Computed values

BaNi2Rh in Pmmn, no. 59 by DFT-r2SCAN => dNN(Ni–Rh) 2.40 Å, dNN(Ba–Ni) 3.00 Å
Bi2S6O21 in P-1, no. 2, N-on-O substitution (N_O), Wyck. 2i, x/a = 0.27, y/b = 0.72, z/c = 0.44 by r2SCAN+rVV10 with HSE06 band edges => no. of unpaired e⁻ (charge +1) 0.00, no. of unpaired e⁻ (charge 0) 1, no. of unpaired e⁻ (charge -1) 0.00
BaSeO3 in P21/m, no. 11 by r2SCAN + SOC => valence-band spin splitting 0.00 meV, VB spin-splitting coefficient α 0.00 eV Å, energy separation of the spin-split conduction bands 0.00 meV, spin-splitting coefficient αCB 0.00 eV Å
AgGaTe2 in C2 by DFT-PBEsol => cell volume per atom 29.9 Å³/atom; vs experiment: AgGaTe2 (I-42d): volume = 29.51 Å³/atom (diffraction)
V6C5 in C2/m, on the lattice of Nb6C5 by DFT-r2SCAN => lowest ω_opt(Γ) (< 0 if imaginary) 143.1 cm^-1
InF2 in C2/c, no. 15 by DFT-r2SCAN => Bader volume averaged over In sites 19.4 Å^3, Bader volume averaged over F sites 15.0 Å^3
Hf4Pd4Te15Cl in P3m1, no. 156 by PBEsol+DMFT => largest long-lived d-shell local moment in the paramagnetic state 0.047 μ_B, largest instantaneous d-shell magnetic moment 0.849 μ_B
gamma-BaAlF5 in P21, no. 4 by DFT-r2SCAN (remark: signs depend on the cell's orientation) => SHG tensor component d22 0.40 pm/V, SHG tensor component d16 -0.18 pm/V, SHG tensor component d23 0.15 pm/V, SHG tensor component d14 0.03 pm/V
Fe2BP3O12 in P63/m, no. 176 by RPBE => lattice parameter along the a axis 8.255 Å, c 7.635 Å; vs experiment: a = 8.031, c = 7.409 Å (293 K, diffraction)
CsRbSnTeS2 in C2/m, no. 12 by r2SCAN+rVV10 => ΔHf -1.05 eV per atom
x-Ca2SiO4 in P21/c, no. 14 by DFT-r2SCAN => maximum polar LO phonon wavenumber 1021 cm^-1
ScMg2Pd2Ga in Pmc21, no. 26 by DFT-r2SCAN => scandium electric field gradient (Vzz) 1.44 ×10²¹ V/m², EFG asymmetry parameter η at the Sc site 0.90, Sc quadrupolar coupling magnitude 7.68 MHz, position of the highest-frequency peak in the scandium NQR spectrum 1.50 MHz, gallium electric field gradient (Vzz) -2.17 ×10²¹ V/m², EFG asymmetry parameter η at the Ga site 0.87
Ga2GeS in I-42d, no. 122, electron carriers by HSE06 + SOC => max. power factor/τ (T = 300 K) 11 ×10¹⁰ W/(m K² s), max. power factor/τ (T = 600 K) 39 ×10¹⁰ W/(m K² s), max. power factor/τ (T = 900 K) 77 ×10¹⁰ W/(m K² s)
Cs3SbBr6 in P42/m, no. 84 by r2SCAN+rVV10 => ΔHf -1.56 eV per atom
HfCo5 in F-43m, no. 216 by PET-OMat-S (machine-learned potential) => cell volume per atom 12.6 Å³/atom
Zr2NbCN2 in P-3m1, no. 164 by optB88-vdW (remark: doubtful: it includes the strain energy of another functional's geometry) => ΔHf -1.46 eV per atom
KCrUO6 in P21/c, no. 14 by r2SCAN+U => Cr-projected spin moment magnitude from a calculation with spin-orbit coupling 0.80 μ_B
CsLuNiO3 in Cmcm by r2SCAN+U => ΔHf -2.30 eV per atom
SiP in P-3m1, no. 164, (0001) in-plane biaxial strain of +0.5% by rev-vdW-DF2 => lowest ω_opt(Γ) (< 0 if imaginary) 106.5 cm^-1
Zn2GeS4 (110) surface in I-4, no. 82 by DFT-r2SCAN => γ_surf 0.65 J m-2
PbZrO4 in P2/c, no. 13, temperature: 300, grain: 20 by DFT-r2SCAN => lattice thermal conductivity along the c axis at 300 K (BTE, r2SCAN) 9.99 W m⁻¹ K⁻¹
RbCO3 in C2/c, no. 15 by DFT-r2SCAN => Bader volume averaged over Rb sites 25.8 Å^3, Bader volume averaged over C sites 3.5 Å^3, Bader volume averaged over O sites 16.0 Å^3
La2NiPtN in P4/mmm by DFT-r2SCAN => average imaginary part of the interband relative permittivity (800–2500 nm) 17
Ba2BiFeS5 in Pnma, no. 62 by DFT-r2SCAN => m_spin(Fe) 3.48 μ_B; vs experiment: ordered moment = 3.78 μB (for Fe, at a low temperature, by neutron diffraction, on a powder)